DFT results

| Formula | Symmetry | Case | Theory | Remark | Result | measured |
|---|---|---|---|---|---|---|
| clathrate-II Na$_{2}$RbGe$_{17}$ | - | - | r²SCAN | - | average volume per atom 23.4 Å^3/atom | volume 23.21 Å³/atom (diffraction) |
| SnZn$_{6}$O$_{8}$ | Fm-3m, cubic | - | PBEsol | - | conduction-band effective mass 0.20 m_e | - |
| GaIn$_{2}$Mg$_{6}$ | P-62m, hexagonal | - | r²SCAN | - | ρλ product along the least favorable axis 24.8 ×10⁻¹⁶ Ω m² | - |
| Al$_{2}$CuZn$_{2}$Te$_{6}$ | P1, triclinic | - | PET-OMat-S (machine-learned potential) | - | bulk elastic modulus 31 GPa | - |
| Bi2LuO4F | C2/m | - | BEEF-vdW | - | directionally averaged hole effective mass (harmonic mean) 1.161 m_e | - |
| film of TiSi$_{2}$(010) (Fddd) on cubic LiCl(100) | - | - | r²SCAN+rVV10 | - | shortest distance across the interface 2.67 angstrom; dipole-induced potential shift at the interface 1.20 eV | - |
| film of cubic YSe(100) on tetragonal ZnGeAs$_{2}$(100) | - | - | r²SCAN+rVV10 | - | shortest distance across the interface 2.87 angstrom; dipole-induced potential shift at the interface -1.13 eV | - |
| VNbP | Pnma, orthorhombic | - | r²SCAN | - | plasma frequency ω$_{p}$ 4.2 eV; rms Fermi velocity 0.40 ×10⁶ m/s; logarithmic average phonon frequency ω$_{log}$ 23 meV; Allen–Dynes root-mean-square phonon frequency ω$_{2}$ 27 meV; λ⟨ω²⟩ 420 meV²; energy below which phonons contribute 50% of the EPC constant λ 21 meV | - |
| strontium trisulfide (SrS$_{3}$) | Aea2, orthorhombic | - | r²SCAN+rVV10 | - | specific heat capacity at constant volume c$_{V}$ (T = 298 K) 0.492 J g⁻¹ K⁻¹ | - |
| C$_{6}$H$_{18}$Cl$_{2}$N$_{2}$O$_{2}$ | P-1, triclinic | - | r²SCAN+rVV10 | - | conduction-band effective mass 1.60 m_e | - |
| SiSeS | Ima2, orthorhombic | (011) slab | r²SCAN+rVV10 | - | specific surface energy 0.11 J m⁻² | - |
| Ta$_{2}$SrBa$_{3}$O$_{9}$ | P-3m1, trigonal | - | HISS | without LO-TO splitting | maximum zone-center phonon frequency (no LO-TO splitting) 874 cm-1 | - |